MnBiInTe4, sheet by PBE → cell parameter a 4.278 Å, mean nearest-neighbor separation 2.941 Å, height difference Δz between the highest and lowest atoms 10.71 Å
ThRh2Si2 in #139 by r2SCAN → flat-surface absorptance averaged over the solar spectrum 45 %, Q_LSP (−ε′/ε″) at 633 nm 0.00, R at 633 nm 49 %, daylight transmittance at a film thickness of 10 nm 30 %
SrMnSb2 in P4/nmm by r2SCAN → largest local moment 4.16 μ_B, Js 0.00 T, magnitude of the spin polarization at the Fermi level 0.0 %, energetic preference for ferromagnetism over the lowest-lying alternative ordering -316 meV per magnetic atom; vs lab value: SrMnSb2 (orthorhombic Pnma): ordered moment 4 μB (single crystal, for Mn, 80 K, single-crystal neutron diffraction)
MoOCl4 in #79 by HSE06 → calculated direct band gap 2.32 eV
Heusler ScNi2Sn in #225 by r2SCAN → mass density 7.80 g/cc, cohesion energy 4.68 eV per atom, density of states at the Fermi level 0.57 per eV per atom
NaNi3BiS2 in #166 by r2SCAN+rVV10 → mass density 6.39 g/cc, energy above the convex hull of competing phases 118 meV/atom, cohesion energy 3.91 eV per atom, density of states at the Fermi level 0.47 per eV per atom
MgPtAu4 in #174 by r2SCAN → mass density 16.41 g/cc, cohesion energy 3.78 eV per atom, density of states at the Fermi level 0.32 per eV per atom
GaSe, two-dimensional crystal by PBE+D3(BJ) → electron affinity χ 3.64 eV
B2 MgY in Pm-3m, +1.6% uniaxial strain along [110] by CHGNet 0.3.0 (machine-learned potential) → V/N 27.6 Å3/atom; vs lab value: unstrained MgY (Pm-3m): volume 27.37 Å³/atom (diffraction)
Sr2Be2AsP3 in #44 by r2SCAN → mass density 3.85 g/cc, energy above the convex hull of competing phases 42 meV/atom, cohesion energy 3.87 eV per atom
zinc-blende InP in F-43m by PBE+D3 → directionally averaged hole effective mass (harmonic mean) 0.124 m₀; vs lab value: hole mass 0.56 m_e (300 K)
Li5Cu9Al2Si4 in P-4m2 by the RPA on formation and cohesion (on PBEsol's orbitals) → formation energy from exact exchange plus RPA correlation (EXX+RPA) -0.20 eV per atom, E_coh (RPA) 3.21 eV per atom
chalcopyrite MgGeAs2 by r2SCAN+rVV10 → mass density 4.20 g/cc, energy above the convex hull of competing phases 13 meV/atom, cohesion energy 3.34 eV per atom
KCuSe in #194 by r2SCAN+rVV10 → mass density 4.27 g/cc, cohesion energy 3.39 eV per atom
InAlPAs in #156, under biaxial strain of +1.5% in the (0001) plane, other dimensions fixed by PET-MAD-S 1.6+D3(BJ) (machine-learned potential) → ΔE vs. the undeformed cell 5.523 meV/atom, mean in-plane stress (negative in compression) 2.397 GPa
CsTaN2 in #122 by HSEsol → total magnetic moment per atom 0.00 Bohr magnetons per atom